Cu₂ZnGeSe₂S₂ (Fmm2, orthorhombic), at 300 K
functional: r2SCAN
frequency below which heat is carried (50%): 35 cm-1
frequency below which heat is carried (90%): 79 cm-1

BaZrSb2O8 (P-3m1), on the lattice of BaZrP2O8
functional: HSE06
lowest optical phonon at the zone centre (negative if imaginary): -210.6 cm⁻¹

Mo₄S₂Te₃Se₃ (Pm, monoclinic)
functional: rVV10
hole mass (harmonic mean over directions): 1.200 m_e
shear modulus (Hill average): 30.24 GPa
Young's modulus (Hill average): 74.93 GPa
highest zone-centre vibration of the computed cell: 369.7 cm⁻¹
energy of mixing from Mo2STe3 and Mo2SSe3 in the Pmn21 structure: 15.96 meV/atom
Poisson's ratio (Hill average): 0.239

Ca2MgO3 (P-3m1), Co on Mg's site
functional: r2SCAN with HSE06 band edges
zero phonon line (hole capture at charge -1): 3.90 eV
relaxation energy (hole capture at charge -1): 0.99 eV
mean phonon energy (hole capture at charge -1): 58 meV
lower bound on the Huang Rhys factor (hole capture at charge -1): 17.1
classical barrier to nonradiative capture (hole capture at charge -1): 2.15 eV
emission peak if radiative (hole capture at charge -1): 2.91 eV

Sc5Si3 on InGaAs2(110)
functional: r2SCAN with HSE06 band edges
remark: this method failed its lab check
electron barrier: -0.13 eV
hole barrier: 0.65 eV

Ba₂Ti₃Se₈ (C2/m, monoclinic)
functional: r2SCAN+rVV10 shifted to the HSE06 gap
refractive index at long wavelengths: 3.15
electronic permittivity: 9.90
refractive index at 589 nm: 3.12
birefringence at long wavelengths: 0.503
birefringence at 589 nm: 0.630
onset of direct absorption at 1 per μm: 1.13 eV

PtSnS₃ (Pnma, orthorhombic)
functional: r2SCAN+rVV10
bulk modulus: 40 GPa

La₂RhGa₁₀ (I4/mmm, tetragonal)
functional: r2SCAN
mean Bader basin volume (La): 23.1 Å³
mean Bader basin volume (Rh): 20.1 Å³
mean Bader basin volume (Ga): 18.6 Å³

ordered TlTe₀.₅S₁.₅ (Pnma, orthorhombic)
functional: HSE06
calculated least direct gap: 1.91 eV
calculated band gap with spin-orbit coupling: 1.60 eV
lab value: smallest direct gap 1.61 eV (UV/Vis/NIR absorption)

ordered Si₀.₅Sn₀.₅ (P3m1, trigonal), -1.2% biaxial strain in the (10-10) plane
functional: SevenNet-0 (machine-learned potential)
energy relative to the unstrained cell: 1.287 meV/atom
mean in-plane stress, positive in tension: -0.664 GPa

Sr₄Cu₂O₇ (P2₁/c, monoclinic), at 600 K
functional: r2SCAN
cubic forces at classical thermal displacements percent of harmonic: 23
four phonon percent of heat carrying phonons scattering: 12
tunnelling percent of conductivity: 23

Pt₃Tl (Pm-3m, cubic)
functional: r2SCAN
calculated band gap: 0.00 eV

chlorine interstitial defect at the interface formed by GaAs on the (110) face of germanium, 1.46×10¹⁴ per cm²
functional: r2SCAN
segregation energy (from the interior of Ge): -0.39 eV

Na₂Pt(OH)₆ (P-3, trigonal)
functional: r2SCAN+rVV10
rms displacement at 298 K (H, c): 0.151 Å
rms displacement at 298 K (H, perpendicular to c): 0.164 Å

MgSc₂MoO₆ (P1, triclinic)
functional: r2SCAN+U
electron mass (at 5° from c): 3.3 m_e
electron mass (at 5° from a): 6.8 m_e

YBi₂F₁₁ (Ibam, orthorhombic)
functional: r2SCAN
permittivity at 633 nm (ε1): 1.5
permittivity at 633 nm (ε2): 0.03

La₂STeH₂ (P-3m1, trigonal)
functional: r2SCAN
mean electronic relative permittivity: 7.695
long-wavelength refractive index (mean over directions): 2.774
birefringence (extraordinary less ordinary index): -0.023

Ti₂CrB₆ (P6/mmm, hexagonal)
functional: r2SCAN
plasma frequency: 3.26 eV
rms Fermi velocity: 4.29 ×10⁵ m/s
resistivity times mean free path: 21.6 ×10⁻¹⁶ Ω m²
lowest plasma frequency: 3.20 eV
highest plasma frequency: 3.36 eV
resistivity times mean free path along best axis: 20.4 ×10⁻¹⁶ Ω m²

Zn₂SbI (I-42d, tetragonal), Li-for-Zn substitution
functional: r2SCAN+rVV10, against HSE06's band edges
defect's donor level, below the conduction-band bottom: 1.46 eV
defect's acceptor level, above the valence-band top: 0.68 eV
defect's deepest level, from the nearer band edge: 0.68 eV

RuGaCl6 (R-3)
functional: HSE06
calculated band gap: 1.64 eV

Li3SrTcN3 (R-3)
functional: r2SCAN shifted to the HSE06 gap
calculated onset above band gap: 0.06 eV
onset of direct absorption at 10 per μm: 1.72 eV
direct absorption at 589 nm: 17 per μm
efficiency of an ideal solar cell 0.5 μm thick by direct absorption: 28.2 %

NbN₂ (C2/m, monoclinic)
functional: r2SCAN
formation energy: -0.91 eV/atom

ScF₃ (Pnma, orthorhombic)
functional: HSE06
calculated band gap: 8.34 eV

Y₄Li₄Se₃STe₄ (Pm, monoclinic)
functional: PBEsol
formation energy: -1.47 eV/atom